Simulation summary

When La3GeS2 (space group P-3m1) is calculated with r2SCAN+rVV10, the B_0 is 72 GPa.
We ran MACE-MPA-0 (machine-learned potential) on cubic double perovskite Sr2MnTeO6 (remark: not the ground state) and found that its B_0 is 118 GPa.
When Sc2VMoO6 (space group R3) is calculated with r2SCAN+U, the B_0 is 201 GPa.
We ran DFT-r2SCAN on CaPdSn (space group Pnma) and found that its B_0 is 73 GPa.
We ran PET-MAD-S 1.6 (machine-learned potential) on Ti2TaIr (space group P42/mmc) and found that its B_0 is 170 GPa.
When schafarzikite-type NiSb2O4 is calculated with r2SCAN+U, the B_0 is 65 GPa.
We ran DFT-r2SCAN on SrTi2O5 (space group Pmmn) and found that its B_0 is 64 GPa.
When ZnSnO2 (space group Pca21) is calculated with r2SCAN+rVV10, the B_0 is 38 GPa.
When Ni4ZnAl3 (space group P4/mmm) is calculated with DFT-r2SCAN, the B_0 is 175 GPa.
When Al5Sb3Te3 (space group Pmm2) is calculated with DFT-PBEsol, the B_0 is 37 GPa.
We ran r2SCAN+rVV10 on CuGaCr4Te8 (space group F-43m) and found that its B_0 is 61 GPa.
When MnNiAu (space group Cmcm) is calculated with DFT-r2SCAN, the B_0 is 147 GPa.
When Ag5Zn3 (space group P4/mmm) is calculated with DFT-r2SCAN, the B_0 is 105 GPa.
When Mo3Al8 (space group C2/m) is calculated with DFT-r2SCAN, the B_0 is 154 GPa.
We ran DFT-r2SCAN on Cu24Al7Pb (space group Fm-3m) and found that its B_0 is 144 GPa.
When Cu2HgSnSeS3 (space group Cm) is calculated with DFT-r2SCAN, the B_0 is 68 GPa.
When Sc2O3 (Ia-3) is measured, the bulk modulus is 188 GPa (isothermal). When cubic scandia is calculated with DFT-r2SCAN, the B_0 is 182 GPa.
Experimentally, Zn2V2O7 (C2/c) has a bulk modulus of 58 GPa (powder, synchrotron XRD under pressure). When zinc pyrovanadate (space group P-1) is calculated with DFT-r2SCAN, the B_0 is 109 GPa.
We ran DFT-r2SCAN on YScRh2 (space group P4/mmm) and found that its B_0 is 131 GPa.
We ran DFT-r2SCAN on Au4GaSb (space group P-1) and found that its B_0 is 90 GPa.
We ran DFT-HSE06 on Mg4LaIn3 (space group P4/mmm) and found that its B_0 is 45 GPa.
We ran r2SCAN+D4 on zirconium pentatelluride (space group Cmcm) and found that its B_0 is 22 GPa.
As measured, Ti2O3 (Pnma) has a bulk modulus of 258.3 GPa (powder, synchrotron X-ray diffraction under pressure). We ran r2SCAN+U on Th2S3-type Ti2O3 (space group Pnma) and found that its B_0 is 209 GPa.
When Mg3Ge3V2O12 (space group C2/c) is calculated with r2SCAN+U, the B_0 is 100 GPa.